DFT results

amorphous Si36Ge28Se36 by r2SCAN with HSE06's shift (remark: a learned potential made the glass) => refractive index at 1550 nm 3.201
tin(IV) selenide [Fd$\bar{3}$m] by HSE06 with spin–orbit coupling => undoped conductivity over relaxation time (600 K) 0.0028 ×10¹⁸ per Ω m s, undoped conductivity over relaxation time (900 K) 0.097 ×10¹⁸ per Ω m s
AcTaO$_{4}$ [Cmc2$_{1}$] by Boltzmann equation in r2SCAN => share of the lattice thermal conductivity that is tunnelling between modes at 600 K by the Boltzmann equation in r2SCAN 36.00 %, ratio of the best direction's lattice thermal conductivity to the worst's at 600 K by the Boltzmann equation in r2SCAN 2.67, lattice thermal conductivity in its worst direction at 600 K by the Boltzmann equation in r2SCAN 1.12 W/(m K), mean width of the phonons, as a share of their frequency, at 600 K by the Boltzmann equation in r2SCAN 7.80 %, mean lattice thermal conductivity in r2SCAN at 600 K 1.89 W/(m K)
β-CrPO4 [Cmcm], at 300 K by r2SCAN+U => lattice thermal conductivity (a) 41 W/(m K), lattice thermal conductivity (b) 30 W/(m K), lattice thermal conductivity (c) 30 W/(m K)
LaYRu$_{2}$Ga$_{2}$ [P$\bar{3}$m1] by r2SCAN => field gradient Vzz (La) -13.1 ×10²¹ V/m², field gradient's asymmetry (La) 0.00, quadrupole coupling size (La) 65.2 MHz, highest NQR line (La) 14.0 MHz, field gradient Vzz (Y) -5.68 ×10²¹ V/m², field gradient's asymmetry (Y) 0.00
K2ZnPu3O12 [P-1] by r2SCAN => electron effective mass 7.20 m_e
Zr$_{3}$Rh$_{2}$PtZn$_{3}$ [P$\bar{6}$2m] by r2SCAN => interband ε2 (3 eV) 16, interband ε2 (5 eV) 9.6
HfFeGa2 [Pnma] by r2SCAN => nearest neighbours (Fe–Ga) 2.42 Å, nearest neighbours (Hf–Ga) 2.77 Å
ordered W$_{0.5}$Mo$_{0.5}$S$_{2}$ [P$\bar{3}$m1], point defect Re$_{\mathrm{W}}$, at the defect's most favorable μ limit by r2SCAN+rVV10 with HSE06 band edges (remark: further charges may be stable) => formation energy with Fermi level at valence band top (charge +1) 0.02 eV, formation energy with Fermi level at valence band top (charge -1) 2.39 eV
Cu2Zr2O5 [P-1] by r2SCAN => density 5.18 g/cm³, energy above competing phases 144 meV/atom, cohesive energy 6.23 eV/atom
Li$_{2}$SrNb$_{2}$O$_{7}$ [I4/mmm] by r2SCAN => electrons per atom (filled shells, Nb 4d) 2.5, band centre from the valence band top (filled shells, Nb 4d) -3.82 eV, electrons per atom (filled shells, O 2p) 5.0, band centre from the valence band top (filled shells, O 2p) -2.26 eV
Sr$_{2}$NiBr$_{6}$ [P2$_{1}$/c] by r2SCAN+U+rVV10 => distance to the next valence band of its spin 0.07 eV
orthorhombic copper germanium selenide [Imm2] by r2SCAN => plasma frequency 1.20 eV, rms Fermi velocity 3.17 ×10⁵ m/s, resistivity times mean free path 118 ×10⁻¹⁶ Ω m², lowest plasma frequency 0.83 eV, highest plasma frequency 1.65 eV, resistivity times mean free path along best axis 65.7 ×10⁻¹⁶ Ω m²
ordered Sn$_{0.5}$Ge$_{0.5}$Se [R3m] by HSE06 => calculated band gap 0.5 eV
ordered In$_{0.75}$Al$_{0.25}$P [I$\bar{4}$2m], under biaxial strain of -2.4% in the (100) plane by r2SCAN+D3(BJ)-ATM => calculated smallest direct gap 1.710 eV [measured: In0.75Al0.25P (alloy, P63mc): band gap 2.05 eV (nanostructure, 300 K, cathodoluminescence)]
Mg$_{2}$Cd$_{2}$Te$_{3}$Se [C2], point defect Va$_{\mathrm{Se}}$ by HSE06 => transition level above valence band (+2/0) 1.19 eV, transition level below conduction band (+2/0) 1.13 eV